DFT results

[PET-MAD-S 1.6 (machine-learned potential)] rock-salt CaTe, at 6 GPa: mean atomic volume = 28.8 Å3/atom [experimental value: CaTe (Fm-3m) at ambient pressure: volume = 31.93 Å³/atom (diffraction)]